{"compound": "HgSe₂Sn", "system": "isolated sheet, two layers, turned 180°, Se over Sn", "method": "DFT-LDA", "bilayer E_bind per unit area [J/m²]": 0.227}
{"compound": "SrCdO2", "space_group": "I41/amd", "method": "HSE", "calculated Eg [eV]": 2.70}
{"compound": "Sr3PbNiO6", "space_group": "R-3c", "method": "r2SCAN+U", "ΔE_hull [meV/atom]": 0.0, "volumetric mass density [g cm⁻³]": 6.70, "formation energy E_f calculated with spin–orbit coupling (SOC) [eV per atom]": -2.264}
{"compound": "NiO₂Rb₃", "space_group": "P4₁2₁2", "method": "r²SCAN", "elastic stiffness constant C11 [GPa]": 48.2, "elastic stiffness constant C12 [GPa]": 24.8, "elastic stiffness constant C13 [GPa]": 13.4, "elastic stiffness constant C33 [GPa]": 28.0, "elastic stiffness constant C44 [GPa]": 8.2, "elastic stiffness constant C66 [GPa]": 21.3}
{"compound": "SSe₂Zn₃", "space_group": "P3m1", "method": "GGA-PBEsol", "ΔEf [eV per atom]": -0.70}
{"compound": "La₂Na₃PuS₆", "space_group": "C2/m", "method": "r2SCAN+rVV10", "Pu magnetic moment [μB]": 4.72}
{"compound": "Ge₂Sn", "space_group": "C222₁", "method": "SevenNet-0 (machine-learned potential)", "compression modulus [GPa]": 45}
{"compound": "ordered Cs₀.₃₇₅Rb₀.₅K₀.₁₂₅F", "space_group": "R3̄m", "method": "r²SCAN", "mean Bader basin volume V_Bader of Cs [Å³]": 34.7, "mean Bader basin volume V_Bader of Rb [Å³]": 26.7, "mean Bader basin volume V_Bader of K [Å³]": 21.8, "mean Bader basin volume V_Bader of F [Å³]": 18.4}
{"compound": "paraelectric barium aluminum oxide", "system": "valence-band holes", "method": "r2SCAN + SOC", "S (300 K, doping 1e+18 cm⁻³) [uV/K]": 780, "S (300 K, doping 1e+19 cm⁻³) [uV/K]": 582, "S (300 K, doping 1e+20 cm⁻³) [uV/K]": 383, "S (300 K, doping 1e+21 cm⁻³) [uV/K]": 186}
{"compound": "AgInGeS4", "space_group": "I-4", "method": "r2SCAN+rVV10", "V/N [Å^3/atom]": 24.2}
{"compound": "B₂CdHfO₆", "space_group": "R3̄", "method": "r²SCAN", "ΔE_hull [meV/atom]": 0.0, "cohesive energy of the solid [eV per atom]": 6.42, "volumetric mass density [g cm⁻³]": 6.24, "formation energy E_f calculated with spin–orbit coupling (SOC) [eV per atom]": -2.734}
{"compound": "Nb₂NiRh₃", "space_group": "Cmmm", "method": "r²SCAN", "elastic stiffness constant C11 [GPa]": 323, "elastic stiffness constant C12 [GPa]": 192, "elastic stiffness constant C13 [GPa]": 211, "elastic stiffness constant C22 [GPa]": 343, "elastic stiffness constant C23 [GPa]": 185, "elastic stiffness constant C33 [GPa]": 378}
{"compound": "defect chalcopyrite zinc selenogallate", "space_group": "I4̄", "system": "Se-on-Ga antisite (Se_{Ga}), site 2b at 0 0 0.5", "method": "r2SCAN with HSE06 band edges", "remark": "further charges may be stable", "free-to-bound emission linewidth at 300 K (hole capture in charge state -1) [eV]": 0.30}
{"compound": "rock-salt TmAs", "space_group": "Fm-3m", "method": "GGA-PBE", "ΔEf [eV per atom]": -1.51, "lab value": "formation enthalpy -72.8 kcal/mol (NaCl structure)"}
{"compound": "Rb2Cu2NiF6", "space_group": "C2/m", "method": "r2SCAN+U", "energy offset ΔE to the next same-spin valence band [eV]": 0.06}
{"compound": "AgBaPd₂", "space_group": "R3̄m", "method": "r²SCAN", "(ρλ)_max (worst transport axis) [×10⁻¹⁶ Ω m²]": 56.3}
{"compound": "tetragonal AuCsI₃ perovskite", "space_group": "I4/mmm", "method": "revPBE", "V/N [Å^3/atom]": 51.7, "lab value": "volume 41.49 Å³/atom (297 K, diffraction)"}
{"compound": "CN₃Zr₄", "space_group": "P3̄m1", "method": "r2SCAN-L", "calculated Eg [eV]": 0.00}
{"compound": "Cu₃S₂TaTe₂", "space_group": "Cmm2", "system": "at 2 GPa", "method": "r²SCAN", "unit cell dimension a [Å]": 7.892, "lattice constant b [Å]": 8.140, "cell parameter along the c axis [Å]": 5.596, "volumetric mass density [g cm⁻³]": 6.382, "average nearest-neighbour interatomic distance [Å]": 2.380, "minimum first-shell distance around S [Å]": 2.307}
{"compound": "Pt6CuGa", "space_group": "Fm-3m", "method": "PBEsol + SOC", "superconducting critical temperature Tc at μ* = 0.10 [K]": 2.9, "superconducting critical temperature Tc at μ* = 0.16 [K]": 1.3}
{"compound": "CaZr2Pd3", "space_group": "P4/mmm", "method": "r²SCAN", "V/N [Å^3/atom]": 20.1}
{"compound": "Ga₄NiY", "space_group": "Cmcm", "method": "r²SCAN", "energy below which phonons contribute half of the electrical resistivity at 77 K [meV]": 12}
{"compound": "ordered Ba₁.₅Sr₀.₅LaTe₃", "space_group": "C2/m", "method": "r2SCAN+rVV10", "elastic stiffness constant C44 [GPa]": 36.4, "elastic stiffness constant C55 [GPa]": 36.3, "elastic stiffness constant C66 [GPa]": 24.4, "elastic stiffness constant C15 [GPa]": -16.3, "elastic stiffness constant C25 [GPa]": 16.3, "elastic stiffness constant C35 [GPa]": 0.0}
{"compound": "FeV2(PO4)3", "space_group": "P-1", "method": "HSE", "calculated Eg [eV]": 1.40}